formula	symmetry	system	observed	method	result
La2FeAlO6	R-3	+3% biaxial strain in the (0001) plane, other dimensions held	-	DFT-PBEsol	average nearest-neighbour interatomic distance 2.038 Å; shortest La–X distance (X in the first shell) 2.472 Å; maximum first-shell bond length around lanthanum 3.053 Å
rhombohedral Mn2SbI	R-3m	-	-	DFT-HSE06	computed direct band gap 1.70 eV
monoclinic Ba(N3)Cl	P21/m	-	-	HSE06, of the electrons alone, at long wavelengths	optical birefringence 0.324; refraction index 1.730
delta-HAlO2	Pmn21	-	volume 7.05 Å³/atom (diffraction)	r2SCAN+rVV10	average volume per atom 7.0 Å3/atom
cubic PaS	Fm-3m	-	-	DFT-r2SCAN	ρ_calc 10.40 g/cc; formation energy ΔEcp relative to the most competing phases -83 meV atom⁻¹; cohesive energy 6.40 eV atom⁻¹; N(EF) 1.92 per eV per atom
rhombohedral Mg2P2Se6	R-3	-	-	r2SCAN, averaged at 300 K	direction-averaged hole mass 1.03 m_0
half-Heusler TiRuSb	-	-	-	DFT-r2SCAN	magnetization M 0.28 μB per atom
rhombohedral Bi2Se3	R-3m	sheet, 3 layers	-	PBE+D3(BJ)	surface electron affinity (EA) 5.10 eV
LaCo3Ni2	P6/mmm	-	-	r2SCAN+rVV10	ρ_calc 8.49 g/cc; formation energy ΔEcp relative to the most competing phases 106 meV atom⁻¹; cohesive energy 4.87 eV atom⁻¹; N(EF) 0.93 per eV per atom
rhombohedral ordered Mg0.5Zn0.5O	R-3m	+1.2% biaxial strain in the (0001) plane	-	CHGNet 0.3.0 (machine-learned potential)	average volume per atom 10.0 Å3/atom
Mn2Ir4ZnGa	R-3m	-	-	PBEsol with spin-orbit coupling in second variation	magnetocrystalline anisotropy constant K (PBEsol) 18.46 MJ/m³; anisotropy energy E_ani per magnetic atom from the PBEsol functional 6.329 meV; orbital moment mL of the most magnetic atom calculated with PBEsol 0.099 Bohr magnetons
orthorhombic ThTe	Pnma	-	ThTe (Pm-3m): volume 27.96 Å³/atom (diffraction)	DFT-PBE	average volume per atom 31.4 Å3/atom